Calculated properties

crystal, symmetry, system, lab value, theory, remark, result
NaLaTi2O6, R3, "neutral point defect V_Ti (site 2 of 2), simulation box of 40 atoms", -, r2SCAN meta-GGA, -, total spin magnetic moment of the cell 4 μB; largest local magnetic moment (spin contribution) 0.798 μB
CeB6, Pm-3m, -, "bulk modulus = 182 GPa (simple cubic hexaboride, 300 K, Brillouin scattering)", vdW-DF3-opt2, -, incompressibility 176 GPa
NiYb, -, "(010) film, about 10 Å thick, with Pt for the outermost Ni", -, r2SCAN meta-GGA, doubtful, work function φ 3.50 eV
TaCuAu2, P4mm, -, -, r2SCAN meta-GGA, -, main component V_zz of the EFG tensor at Ta 13.1 ×10²¹ V/m²; electric field gradient asymmetry η at the tantalum nucleus 0.00; Ta NQCC (absolute value) 1000 MHz; maximum tantalum nuclear quadrupole resonance (NQR) frequency 214 MHz; main component V_zz of the EFG tensor at Cu -1.74 ×10²¹ V/m²; electric field gradient asymmetry η at the copper nucleus 0.00
LaCu9Ag2, R-3m, -, -, r2SCAN meta-GGA, -, C_abs/V of a small sphere in water (400–700 nm) 19 μm²/μm³; C_abs/V of a small sphere in water (700–1350 nm) 4.0 μm²/μm³
NaFeBr4, Pnma, -, -, r2SCAN+U+rVV10, -, net spin moment 0.00 Bohr magnetons per atom
Ta2ON2, P2/m, -, -, r2SCAN meta-GGA, -, E_form -1.77 eV atom⁻¹
K2ZnSn, Cmcm, -, -, r2SCAN meta-GGA, -, energy above hull (E_hull) 0.0 meV atom⁻¹; cohesive energy (E_coh) 1.86 eV atom⁻¹; mass per unit volume 3.07 g cm⁻³; energy of formation including the spin-orbit interaction -0.252 eV atom⁻¹